crystal  space group  theory  result  expt.
Ca3Ag2Zn2Sb4  P-3m1  r²SCAN+rVV10  Ca 3d projected DOS at the Fermi level (states/eV per Ca atom) 0.049; Ag 4d projected DOS at the Fermi level (states/eV per Ag atom) 0.015; Zn 3d projected DOS at the Fermi level (states/eV per Zn atom) 0.001; Sb 5s projected DOS at the Fermi level (states/eV per Sb atom) 0.004; Sb 5p projected DOS at the Fermi level (states/eV per Sb atom) 0.065  -
wurtz-stannite AgCd2GaS4  -  HSE06 with spin-orbit coupling  theoretical VBM–CBM gap 2.25 eV  band gap 2.28 eV (single crystal, 297 K, optical absorption edge)
scheelite-type BaWO4  I41/a  B3LYP  optical dielectric constant 3.07; frequency of the lowest Γ-point optical mode 67 1/cm; highest Γ-point phonon frequency including LO–TO splitting 937 1/cm  -
BaRhPdSn2  P4/nmm, tetragonal  r²SCAN  N(EF) with SOC 0.45 per eV per atom  -